First-principles data

1. InZnSbSe (R3m): r²SCAN+rVV10 cell volume per atom 28.9 A^3/atom
2. Sn6Pt2Ni (I4/mmm): r2SCAN meta-GGA cell volume per atom 21.8 A^3/atom
3. Sn3Ge2Si7 (Cm), -1.2% uniaxial strain along [001]: r2SCAN meta-GGA cell volume per atom 23.6 A^3/atom
4. SnCo4Si7 (P-43m): DFT-LDA cell volume per atom 13.1 A^3/atom
5. Fe2CoNiN (P4/mmm): r2SCAN meta-GGA cell volume per atom 10.6 A^3/atom
6. T′-neodymium copper oxide: r²SCAN+U cell volume per atom 13.7 A^3/atom; vs experimental value: volume = 13.53 Å³/atom (diffraction)
7. LuO3 (Cmcm), +2% biaxial strain in the (001) plane: HSE06 hybrid DFT cell volume per atom 12.0 A^3/atom
8. rhombohedral iron(III) sulphate: r²SCAN+rVV10 cell volume per atom 12.7 A^3/atom; vs experimental value: volume = 12.77 Å³/atom (diffraction)
9. SiS2 (C2221): DFT (PBEsol) cell volume per atom 23.5 A^3/atom; vs experimental value: SiS2 (I-42d): volume = 21.34 Å³/atom (diffraction)
10. Hg3MgSeTe3 (Amm2): PET-OMat-S (machine-learned potential) cell volume per atom 34.7 A^3/atom
11. HfTe (Pnma): r2SCAN meta-GGA cell volume per atom 23.9 A^3/atom
12. AlGaBSb3 (Imm2): PET-MAD-S 1.6 (machine-learned potential) cell volume per atom 25.2 A^3/atom
13. ScPd6Au (P4/mmm): r2SCAN meta-GGA cell volume per atom 15.6 A^3/atom
14. LiThNTe (R-3m): optPBE-vdW cell volume per atom 21.8 A^3/atom
15. diyttrium triselenide (Y2Se3) (P21/m): PET-OMAD-S (machine-learned potential) cell volume per atom 28.2 A^3/atom
16. BaRhF6 (R-3m): DFT (PBEsol) cell volume per atom 14.2 A^3/atom